Simulation summary

Compound; Symmetry; Case; experiment; Theory; Remark; Result
HfZrNb2Sn2; I4mm; -; -; DFT-r2SCAN; metallic, and in good metals electrons carry most of the heat; "B/G 3.00; longitudinal elastic wave velocity (vl) 4.59 km/s; transverse wave speed cT 2.20 km/s; average elastic wave velocity vm 2.48 km/s; Debye temperature θD 267 K; κph,min 0.66 W/mK"
intermetallic V9Ti2Re; Cmmm; (010) plane strained biaxially by +1%; -; DFT-r2SCAN; -; "unit-cell parameter a 4.294 Å; b-axis lattice constant 12.85 Å; lattice parameter c 6.095 Å; calculated density 7.314 g/cc; avg. NN distance rNN 2.570 Å; shortest V nearest-neighbour distance 2.495 Å"
rubidium uranium niobium oxide (Rb4U3NbO12); Im-3m; -; -; r2SCAN+U shifted to the HSE06 gap; -; "long-wavelength index of refraction 2.10; high-frequency dielectric constant 4.40; 589 nm refractive index 2.16; Abbe number Vd 23; direct absorption edge (α = 1 μm⁻¹) 4.60 eV; computed E_onset − Eg 0.96 eV"
orthorhombic LaGaO3; Pnma; Si on Ga's site, in the growth that favours it most; -; r2SCAN with HSE06 band edges; further charges may be stable; formation energy ΔEf with the Fermi level at the center of the bandgap 0.46 eV
intermetallic Hf2FeRu; P4/mmm; -; -; DFT-r2SCAN; -; "bare Drude plasma energy 3.60 eV; smallest principal Drude plasma energy ħω_p 3.22 eV; lowest plasmon energy 12.97 eV; αs (opaque sample) 47 %; visible light transmittance of a 10 nm film 22 %; bandwidth of hyperbolic dispersion 0.00 eV"
intermetallic MnNiIr2; P4/mmm; -; -; DFT-r2SCAN; -; "optical reflectivity R at 450 nm 69 %; optical reflectivity R at 550 nm 64 %; optical reflectivity R at 633 nm 67 %; optical reflectivity R at 650 nm 67 %"
lanthanum silver gallium telluride (La2AgGaTe5); Cmc21; -; -; r2SCAN+rVV10 shifted to the HSE06 gap; -; "na(589 nm) 3.94; refractive index along the b axis at 589 nm 3.77; refractive index n in the crystallographic c direction at λ = 589 nm 3.86"
PdAu2Zn; I-4m2; on the lattice of NiAu2Zn; -; HSEsol; -; computed VBM–CBM gap 0.00 eV
palladium tin oxide (Pd3SnO8); P2; -; -; strained cells' stresses (r2SCAN); -; longitudinal elastic modulus (AMSET input) 331 GPa
HfZrO4; Pc; Ta on Hf's site next to Y on Zr's site, an ordered alloy; -; PBE0; "some electrons of Ta_Hf–Y_Zr(-3) may be the host's own; some electrons of Ta_Hf–Y_Zr(-4) may be the host's own"; (3-/4-) CTL above the VBM 5.70 eV
pyrite-type PtSb2; -; (001) plane strained biaxially by -1.5%; unstrained PtSb2 (Pa-3): highest zone-centre phonon = 202 cm⁻¹ (single crystal, 295 K, far-infrared reflectivity); SevenNet-0 (machine-learned potential); without LO-TO splitting; highest optical phonon frequency at Γ 162 cm-1
intermetallic MnPt5Zn4; P4/mmm; -; -; MACE-MPA-0 (machine-learned potential); without LO-TO splitting; highest optical phonon frequency at Γ 233 cm-1
Pt6AlSn; P4/mmm; -; -; DFT-r2SCAN; -; "occupation n_5d per Pt atom 9.0; Pt 5d-band center vs. EF (occupied states) -3.50 eV; occupation n_3p per Al atom 2.1; Al 3p-band center vs. EF (occupied states) -5.10 eV; occupation n_5s per Sn atom 1.5; Sn 5s-band center vs. EF (occupied states) -7.89 eV"
cesium rubidium silver bromide (Cs2RbAg2Br7); I4/mmm; -; -; r2SCAN+rVV10; -; "optical reflectivity R at 450 nm 2 %; optical reflectivity R at 550 nm 4 %; optical reflectivity R at 633 nm 15 %; optical reflectivity R at 650 nm 22 %"
amorphous ZrSiO4; -; interstitial O, mean over sites, Fermi level at the valence band's top, against O2 molecules; -; DFT-r2SCAN; "the same calculation in HSE06 failed its lab check; a learned potential made the glass"; "defect formation enthalpy in charge state +1 0.30 eV; defect formation enthalpy in charge state 0 0.80 eV; defect formation enthalpy in charge state -1 2.48 eV; defect formation enthalpy in charge state -2 3.28 eV"
strontium silicide (Sr3Si2); P4/mbm; -; -; DFT-r2SCAN; -; "average partial charge on strontium by Bader partitioning 1.21 e; average partial charge on silicon by Bader partitioning -1.67 e"
Ti3IrRh2; P4/mmm; -; -; DFT-r2SCAN; -; formation energy per atom -0.85 eV per atom
wurtzite AlN; P63mc; Be on Al's site next to Ca on Al's site; -; PBE0; -; "acceptor ionization energy (0/-) 1.47 eV; (-/2-) CTL above the VBM 2.47 eV"
intermetallic V6MnFe; P4/mmm; -; -; DFT-r2SCAN; -; "manganese electric field gradient (Vzz) -0.17 ×10²¹ V/m²; manganese electric field gradient (EFG) asymmetry parameter 0.00; absolute value of the nuclear quadrupole coupling constant of manganese 1.33 MHz; highest NQR transition frequency for Mn 0.398 MHz; iron electric field gradient (Vzz) 0.24 ×10²¹ V/m²; iron electric field gradient (EFG) asymmetry parameter 0.00"
intermetallic LaNi4Al; Cmmm; -; -; DFT-r2SCAN; -; "mean La Bader volume 19.7 Å³; mean Ni Bader volume 15.1 Å³; mean Al Bader volume 7.8 Å³"
Ge2As2Te5; P-3m1; -; -; DFT-HSE06; -; computed min. direct gap 0.53 eV
cobalt manganese gallium oxide (CoMnGaO4); P4122; -; -; r2SCAN+U; -; electron effective mass m* 1.90 mₑ
lithium manganese telluride (LiMnTe2); Fd-3m; -; -; DFT-r2SCAN; -; "maximum local magnetic moment 4.19 μ_B; saturation magnetic polarisation Js 0.49 T; magnitude of the spin polarisation of the Fermi-level density of states 99 %; magnetic energy difference ΔE = E_other − EFM (lowest-energy other order) 61 meV per magnetic atom"
Ba2FeIrO6; P-3m1; -; -; DFT-HSE06; -; "maximum magnitude of the atomic-sphere moment μ(Fe) 4.01 μ_B; maximum magnitude of the atomic-sphere moment μ(Ir) 0.98 μ_B; maximum magnitude of the atomic-sphere moment μ(O) 0.24 μ_B"
manganese cobalt gallium nitride (MnCo2GaN); P4/mmm; -; -; DFT-r2SCAN; -; calculated density 7.82 g/cc
RbN3 (100) [I4/mcm]/CdZnTe2 (100) [P-4m2] [zincblende (110)] stack, fit 3; -; -; -; r2SCAN+rVV10 with HSE06 band edges; -; "valence-band offset (RbN3 minus CdZnTe2) -2.15 eV; conduction-band offset (RbN3 minus CdZnTe2) 1.88 eV"
niobium germanide (Nb2Ge3); I4/mmm; -; -; DFT-HSE06; -; mean atomic volume 16.3 Å3/atom
BiTi8O7 (010) [Cmmm]/TaSi2 (10-10) [P6422] junction; -; -; -; r2SCAN+rVV10; -; "W_sep 2.43 J m⁻²; minimum atom–atom distance between film and substrate 2.17 Å; work function of BiTi8O7 minus that of TaSi2 -0.474 eV"
YP5O14; C2/c; oxygen-site fluorine, Wyckoff position 8f (0.08, 0.07, 0.09), at the chemical potential limit most favorable to the defect; -; r2SCAN with HSE06 band edges; -; "formation energy at the VBM for charge state +1 -2.78 eV; formation energy at the VBM for charge state 0 2.38 eV; formation energy at the VBM for charge state -1 5.90 eV"
Rb2(OH)Br; P21/m; rubidium vacancy defect, atomic position 2e: 0.21, 0.25, 0.38; -; r2SCAN+rVV10 with HSE06 band edges; further charges may be stable; emission FWHM at 300 K for electron capture in charge state 0 0.64 eV
LaYBi; P4/nmm; -; -; r2SCAN+rVV10; -; "magnitude of the spin contribution to the lanthanum magnetic moment in the presence of SOC 0.16 μ_B; magnitude of the spin contribution to the yttrium magnetic moment in the presence of SOC 0.21 μ_B; total ms (with SOC) 0.11 μB per formula unit"
rubidium lutetium sulfide (Rb6LuS4); P63mc; -; -; r2SCAN+rVV10; -; "lutetium electric field gradient (Vzz) -1.08 ×10²¹ V/m²; lutetium electric field gradient (EFG) asymmetry parameter 0.00; absolute value of the nuclear quadrupole coupling constant of lutetium 91.0 MHz; highest NQR transition frequency for Lu 19.5 MHz"